Compound & Symmetry & Case & experiment & Theory & Remark & Result \\
\hline
Rb2MgU2Se6 & C2/m & - & - & r²SCAN+rVV10 & - & states at the Fermi level 0.24 per eV per atom \\
hexagonal Sr₃AsP₂ & P6̄2m, No. 189 & - & - & r²SCAN+rVV10 & - & electrons per atom (filled shells, As 4s) 1.7; band centre from the valence band top (filled shells, As 4s) -10.11 eV; electrons per atom (filled shells, As 4p) 4.4; band centre from the valence band top (filled shells, As 4p) -1.99 eV; electrons per atom (filled shells, P 3p) 4.5; band centre from the valence band top (filled shells, P 3p) -2.09 eV \\
tetragonal La₂YMgCo & P4/mmm, No. 123 & - & - & DFT (r2SCAN) & - & unscreened plasma energy of free electrons 3.57 eV; lowest plasmon 10.67 eV; plasmonic quality −ε1/ε2 at 633 nm 0.41; sunlight absorbed by an opaque piece 38 %; daylight through a 10 nm film 32 %; width of hyperbolic range 0.00 eV \\
cubic Tm₂MgSe₄ & Fd3̄m, No. 227 & (111) facet, half a plane of Tm termination above Mg, from the bulk band edges & - & r²SCAN+rVV10 & 4f levels left out & surface electron affinity 3.41 eV \\
monoclinic Na₃Sr₂NpO₆ & C2/m, No. 12 & - & - & r²SCAN shifted to the HSE06 gap & - & onset of direct absorption at 1 per μm 3.28 eV; calculated onset above band gap 0.16 eV; onset of direct absorption at 10 per μm 5.58 eV; direct absorption at 589 nm 0.00 per μm; efficiency of an ideal solar cell 0.5 μm thick by direct absorption 1.3 % \\
cubic ScIrPdIn & F4̄3m, No. 216 & - & - & DFT (r2SCAN) & - & wavelength (dip in reflectance) 410 nm; reflectance (dip in reflectance) 39 % \\
orthorhombic CoTe₃ & Pnnm, No. 58 & - & - & r²SCAN+rVV10 & - & magnetic moment 0.00 μB/atom \\
trigonal KAgCeBr₆ & P3̄1c, No. 163 & - & - & r²SCAN+rVV10 & - & hole mass (in the ab plane) 12 m_e \\
amorphous Co81Fe7Zr7B5 & - & - & - & DFT (r2SCAN) & a learned potential made the glass & density 8.464 g/cm³; formation energy 0.035 eV/atom \\
orthorhombic LaIrSi₂ & Cmcm, No. 63 & - & - & DFT (r2SCAN) & - & mean interband ε2 from 800 to 2500 nm 26 \\
cubic manganese monogermanide (MnGe) & P2₁3, No. 198 & +2% biaxial strain in the (111) plane, other dimensions held & unstrained MnGe (P213): band gap = 0 eV (a metal, no gap) & hybrid DFT (HSE06) & - & calculated band gap 0.00 eV \\
cubic BeCd₃Se₄ & P4̄3m, No. 215 & - & - & Hartree-Fock+SOC & - & volume 27.5 Å³/atom \\
orthorhombic Ru₆AlSi₅ & Immm, No. 71 & - & - & DFT (r2SCAN) & - & states at the Fermi level 0.16 per eV per atom \\
orthorhombic InAsSe₃ & Cmc2₁, No. 36 & (150) facet, Se termination above AsSe, from the bulk band edges & - & r²SCAN+rVV10 & - & surface electron affinity 4.56 eV \\
orthorhombic CdMg₃O₄ & Cmmm, No. 65 & - & - & DFT (LDA) & - & lowest optical phonon at the zone centre (negative if imaginary) 152.8 cm⁻¹; mean electronic relative permittivity 3.844; long-wavelength refractive index (mean over directions) 1.960 \\
monoclinic Cr₂Se₃S & Pm, No. 6 & double counting: fixed, kelvin: 600 & - & PBEsol+DMFT at 600 K with a fixed double counting & - & magnetic ions' share of the states at the poorer edge of the gap by DMFT, taken as 0 if there is no gap or a wide band sets it 0.00 % \\
L21 Co₂NbAl & - & - & - & r²SCAN+rVV10 & - & density 7.61 g/cm³; energy above competing phases -123 meV/atom; cohesive energy 5.58 eV/atom; states at Fermi level 0.20 per eV per atom \\
monoclinic SnIrTe & P2₁, No. 4 & - & - & DFT (r2SCAN) & - & elastic constant (C11) 202 GPa; elastic constant (C12) 69.3 GPa; elastic constant (C13) 64.7 GPa; elastic constant (C22) 253 GPa; elastic constant (C23) 61.2 GPa; elastic constant (C33) 211 GPa \\
cubic Cu₂Th₂O₇ & Fd3̄m, No. 227 & - & - & r²SCAN+U & - & gain of the lowest order found, collinear or not, over the try's own 0.0 meV per magnetic atom; gain of a non-collinear order with the crystal held 0.0 meV per magnetic atom; gain of a non-collinear order over the lowest collinear one 0.0 meV per magnetic atom; gain of a non-coplanar order over the lowest flat or collinear one 0.0 meV per magnetic atom; lead of the lowest order, collinear or not, over parallel spins 82 meV per magnetic atom; magnetisation with spins free to turn 0.00 T \\
8H-Ba₂CrTaO₆ & - & - & - & r²SCAN+U & - & highest mode slope 6.8 cm-1/GPa; highest mode Gruneisen parameter 1.25; least Gruneisen parameter of modes from 50 cm-1 0.39; bulk modulus 152 GPa \\
monoclinic CaPt₂InSn & P2₁/m, No. 11 & - & - & DFT (r2SCAN) & - & interband ε2 (0.5 eV) 73; interband ε2 (0.75 eV) 53; interband ε2 (1 eV) 39; interband ε2 (1.25 eV) 30; interband ε2 (1.5 eV) 24; interband ε2 (2 eV) 14 \\
tetragonal Si₂Al & P4/mmm, No. 123 & on the lattice of Ga2Al & - & hybrid DFT (HSE06) & - & density of states within about 0.2 eV of the Fermi level 0.425 states/eV per atom \\
trigonal KNaTeBr₆ & P312, No. 149 & (112̄0) facet, 11.0 Å film & - & HISS & - & surface electron affinity 4.98 eV \\
tetragonal TaCu₂ & I4/mmm, No. 139 & - & - & MS2 & - & calculated band gap 0.00 eV \\
I4/mmm ZrH2(101) on Pmn21 Cu3AsS4(110) & - & - & - & r²SCAN+rVV10 & this method failed a lab check: work of separation & work of separation 1.67 J/m² \\
ZrSi₂(010)/Si(001) interface with C substituted for Si & - & 1.69×10¹⁴ per cm² & - & DFT (r2SCAN) & another sort of site lies lower; a lone dopant may differ; an idealized interface; this method failed its lab check & electron barrier 0.36 eV; hole barrier 0.42 eV \\
trigonal InGeSbS & P3m1, No. 156 & on the lattice of InGeAsS & - & PET-OMAD-S+D3(BJ) (machine-learned potential) & - & lowest optical phonon at the zone centre (negative if imaginary) 40.12 cm⁻¹ \\
CsFeO2 & Fd-3m & - & - & r²SCAN+U & - & field gradient Vzz (Cs) 0.00 ×10²¹ V/m²; field gradient Vzz (Fe) 0.00 ×10²¹ V/m²; field gradient Vzz (O) 4.22 ×10²¹ V/m²; field gradient's asymmetry (O) 0.00; quadrupole coupling size (O) 2.61 MHz; highest NQR line (O) 0.784 MHz \\
tetragonal YCuAsO & P4/nmm, No. 129 & - & - & DFT (r2SCAN) & - & calculated band gap 0.00 eV \\
vacancy-ordered layered perovskite cesium bismuth bromide & - & - & band gap = 2.59 eV (undoped) & HSE06, corrected for spin-orbit coupling & - & calculated least direct gap 2.48 eV \\
AcPd2F8 & Immm & - & - & DFT (r2SCAN) & - & states at the Fermi level per eV per atom of its element (Pd 4d) 0.61; states at the Fermi level per eV per atom of its element (Ac 6d) 0.006; states at the Fermi level per eV per atom of its element (Ac 5f) 0.007; states at the Fermi level per eV per atom of its element (F 2p) 0.055 \\
triclinic Fe₅Cr(PO₄)₆ & P1, No. 1 & - & - & r²SCAN+U & - & largest atomic moment 4.02 μB; magnetisation 0.00 T; lead of parallel spins over the best other order -19 meV per magnetic atom \\